DFT results

Compound & Space group & Theory & Result & experimental value \\
\hline
B2 nickel monoaluminide & Pm-3m & DFT (PBEsol) & volume per atom 12 A^3/atom & volume 11.96 Å³/atom (diffraction) \\
hexagonal NaSnAs (sodium tin arsenide) & P63mc & DFT (r2SCAN) & ion-clamped dielectric constant 10.18 & - \\
rhombohedral TlCuSc2Se4 (thallium copper scandium selenide) & R3m & r2SCANh & calculated E_g (direct) 1.84 eV; mass per unit volume 5.94 g/cm3 & - \\
tetragonal In2AlP2Sb & I-4m2 & HSE06@PBE & calculated bandgap energy 1.1 eV & - \\